Simulation summary

| Crystal | Space group | System | Theory | Result | lab value |
|---|---|---|---|---|---|
| TaW2ReS8 | #8 | under uniaxial strain of +2% in the [001] direction | rev-vdW-DF2 | volume 18.1 Å³/atom | - |
| L21 Rh2MnSn | - | - | optB88-vdW | volume 15.5 Å³/atom | volume = 15.27 Å³/atom (diffraction) |
| Pd5Pt4Al4 | #87 | - | r²SCAN | mean Bader basin volume (Pd) 17.4 Å³; mean Bader basin volume (Pt) 20.2 Å³; mean Bader basin volume (Al) 5.2 Å³ | - |
| Ba3CaNb2O9 | P-3m1 | - | r²SCAN | electron density of states mass 1.1 m_e; effective density of conduction states at 300 K 2.9e+19 per cm³; distance to the next conduction band 0.08 eV; hole mass 2.5 m_e; hole density of states mass 6.8 m_e; effective density of valence states at 300 K 4.4e+20 per cm³ | - |